Calculations on SrGeP [No. 129] with r2SCAN+rVV10 yield an optical reflectivity R at 450 nm of 33 %, an optical reflectivity R at 550 nm of 40 %, an optical reflectivity R at 633 nm of 35 % and an optical reflectivity R at 650 nm of 33 %. Calculations on a film of titanium diselenide (0001) on cadmium telluride (110) with r2SCAN+rVV10 yield a minimum distance across the interface d<sub>min</sub> of 3.42 Å and an interface dipole potential of 0.26 eV. Calculations on TcI2F2 [Immm] with r2SCAN+rVV10 yield an average QTAIM atomic volume of Tc of 13.5 Å³, an average QTAIM atomic volume of I of 35.7 Å³ and an average QTAIM atomic volume of F of 15.4 Å³. With HSE06+D3, we obtain for LaClBrI [No. 160] (remark: without LO-TO splitting) a maximum zone-center phonon frequency (no LO-TO splitting) of 274 cm^-1. With DFT-r2SCAN, we obtain for Th2Al2C3 [Pnnm] a ⟨q<sub>Bader</sub>⟩(Th) of 2.07 e, a ⟨q<sub>Bader</sub>⟩(Al) of 1.62 e and a ⟨q<sub>Bader</sub>⟩(C) of -2.46 e. Calculations on BaPr<sub>2</sub>MnS<sub>5</sub> [No. 140] with DFT-r2SCAN yield an average QTAIM atomic volume of Ba of 26.7 Å³, an average QTAIM atomic volume of Pr of 19.2 Å³, an average QTAIM atomic volume of Mn of 12.9 Å³ and an average QTAIM atomic volume of S of 28.2 Å³. Calculations on Mn<sub>2</sub>Pd<sub>8</sub>Sn [No. 12] with DFT-r2SCAN yield an average QTAIM atomic volume of Mn of 11.1 Å³, an average QTAIM atomic volume of Pd of 16.3 Å³ and an average QTAIM atomic volume of Sn of 15.4 Å³. Calculations on CoGa<sub>2</sub> [No. 63] with r2SCAN+rVV10 yield a near-Fermi-level density of states (DOS, window half-width ≈ 0.4 eV) of 0.370 states/eV per atom. Calculations on CmP3O9 [C2221] with DFT-r2SCAN yield an abs(m<sub>s</sub>) on Cm (SOC) of 6.30 μ_B. Calculations on NiGe [No. 198] with DFT-PBEsol (remark: without LO-TO splitting) yield a maximum zone-center phonon frequency (no LO-TO splitting) of 246 cm^-1. With vdW-DF3-opt2, we obtain for TaAl<sub>3</sub> [No. 194] an average volume per atom of 16.1 Å^3/atom. Experiment gives TaAl3 (I4/mmm) a volume of 15.75 Å³/atom (293 K, diffraction). Calculations on Cu<sub>3</sub>VSe<sub>3</sub>Te [No. 160] with LDA+U yield an average volume per atom of 21.6 Å^3/atom.